First-principles data

cubic ZnS(110)/fluorite-type HgF2(110) by r²SCAN+rVV10 with HSE06 band edges → valence band offset of ZnS with respect to HgF2 2.14 eV, conduction band offset of ZnS with respect to HgF2 3.06 eV
Hf0.25Ti0.75 [P6_3/mmc], random solid solution by r2SCAN meta-GGA → mean nearest-neighbour Ti–Ti distance 2.95 Å, average Ti–Hf nearest-neighbor distance 2.99 Å, mean nearest-neighbour Hf–Hf distance 3.05 Å
Rb2MnSe2 [Ibam] by r²SCAN+rVV10 → V/N 32.2 Å³ per atom; vs expt.: volume = 33.13 Å³/atom (diffraction)
Cu2AlBSe4 [I-4], temperature: 300 by HSE06 hybrid DFT → lattice part of the thermal conductivity parallel to c at 300 K (Boltzmann transport theory, HSE06 hybrid DFT) 4.78 W m⁻¹ K⁻¹
Ba2SnGeO6 [P4/mmm], on the lattice of Ba2SnPbO6 by r2SCAN meta-GGA → average DOS within approximately ±0.2 eV of the Fermi level 0.257 states/eV per atom
ZrTi2NbMoN5 [R3m] by r2SCAN meta-GGA → V/N 10.4 Å³ per atom
AgBi2F12 [P-1] by r²SCAN+D4 → interlayer sliding barrier 10.37 meV/Å²
LaZrTiIr2 [I-4m2] by r2SCAN meta-GGA → density of states at the Fermi energy including spin-orbit interaction 0.91 per eV per atom, cohesive energy Ec including the spin-orbit interaction 6.21 eV/atom
monocalcium silicate [I4/mcm] by r2SCAN meta-GGA → V/N 9.1 Å³ per atom; vs expt.: CaSiO3 (P-1): volume = 12.56 Å³/atom (diffraction)
RbHS3 [P2_1] by r²SCAN+rVV10 → NN H–S separation 1.42 Å, shortest S–S distance 2.06 Å, NN Rb–S separation 3.28 Å
Zr3NiH [Cmcm] by r2SCAN meta-GGA → density 6.83 g/cm^3, E_compound − E_competing phases 40 meV per atom, cohesive energy 5.15 eV/atom, D(EF) 0.78 per eV per atom
NaAcCoO4 [P2_1/m] by r²SCAN+U → ΔE_hull 172 meV per atom, density 4.84 g/cm^3, spin-orbit-corrected formation energy per atom -2.067 eV/atom
CaFe2O4-type strontium yttrate, temperature: 300, mass of: Sr, mass: 22.0 by Boltzmann equation in r²SCAN, with Sr's mass set to 22 → r2SCAN Boltzmann-transport lattice thermal conductivity κ_lat at 300 K, averaged over x, y and z, with the mass of one element artificially changed 5.02 W m⁻¹ K⁻¹, largest principal value of the r2SCAN BTE lattice thermal conductivity tensor at 300 K with the mass of one element artificially altered 8.81 W m⁻¹ K⁻¹, κ_lat along the lowest-conductivity axis (T = 300 K, BTE, r²SCAN, mass of one atomic species changed) 3.10 W m⁻¹ K⁻¹, κL,max/κL,min at 300 K (r²SCAN, BTE, mass of one element modified) 2.84, r2SCAN BTE isotope-pure κph at T = 300 K, averaged over directions, with one element assigned a different mass 5.03 W m⁻¹ K⁻¹, average phonon linewidth-to-frequency ratio at 300 K from the r2SCAN Boltzmann transport equation with the mass of one element modified 2.38 %
CsTiTe2 [C2/c] by DFT (PBEsol) → V/N 39.7 Å³ per atom
rock-salt InSe [Fm-3m], (111) surface, ending in half a plane of In over Se by r2SCAN meta-GGA → E_surf 0.11 J/m2
glassy SrBAlSiOxNy (Sr:B:Al:Si = 31:28:23:18, O:N = 58:42) by r²SCAN+rVV10 (remark: a learned potential made the glass) → P-wave velocity VP 5.80 km/s, vT 3.13 km/s